DFT results

YIrZn4 (space group F-43m) was studied in r2SCAN, where its calculated E_g^dir equals 1.01 eV and its calculated band gap including spin-orbit coupling equals 0.89 eV.
Hf5Ir2Cu3AlSn4 (space group Imm2) was studied in HSE06, where its calculated E_g^dir equals 0.38 eV and its calculated band gap including spin-orbit coupling equals 0.36 eV.
Within HSE06, MgSeO3·6H2O (space group R3) is found to have a calculated E_g^dir of 6.74 eV and a calculated band gap including spin-orbit coupling of 6.64 eV.
Within r2SCAN0, Ba3Er2P4S16 (space group No. 60) (remark: 4f levels left out) is found to have a calculated E_g^dir of 4.42 eV.
Within HSE06, BiInAl2S6 (space group No. 15) is found to have a calculated E_g^dir of 2.59 eV, a calculated band gap including spin-orbit coupling of 2.10 eV and a calculated min. direct gap (incl. SOC) of 2.41 eV.
Within HSE06, Sr2CaTaO6 (space group No. 12) is found to have a calculated E_g^dir of 0.10 eV.
LiSi2N3 (space group No. 44) was studied in HSE06, where its calculated E_g^dir equals 4.16 eV.
Within HSE06, rubidium pentahydrogen bis(phosphate) (space group No. 15) is found to have a calculated E_g^dir of 7.62 eV and a calculated band gap including spin-orbit coupling of 7.62 eV.
Within r2SCAN, K2UTiO6 (space group No. 225) is found to have a calculated E_g^dir of 2.12 eV and a calculated band gap including spin-orbit coupling of 1.82 eV.
Within HSEsol, wolframite-type magnesium wolframate (space group No. 13) is found to have a calculated E_g^dir of 5.06 eV. In experiments on it, the band gap is 4.06 eV (wolframite, monoclinic).
Within HSE06, Rb3TiF8 (space group No. 63) is found to have a calculated E_g^dir of 4.46 eV.
U2HfS6 (space group No. 12) was studied in HSE06, where its calculated E_g^dir equals 2.05 eV.
Within HSE06, AlW3O8 (space group No. 2) is found to have a calculated E_g^dir of 0.93 eV.
aluminium selenite (space group No. 176) was studied in HSE06, where its calculated E_g^dir equals 6.41 eV and its calculated band gap including spin-orbit coupling equals 6.35 eV.
RbPbNpCl6 (space group No. 163) was studied in r2SCAN+rVV10, where its calculated E_g^dir equals 1.90 eV.
Within HSE06, Ba2InSbS5 (space group No. 36) is found to have a calculated E_g^dir of 2.48 eV, a calculated band gap including spin-orbit coupling of 1.88 eV and a calculated min. direct gap (incl. SOC) of 2.44 eV.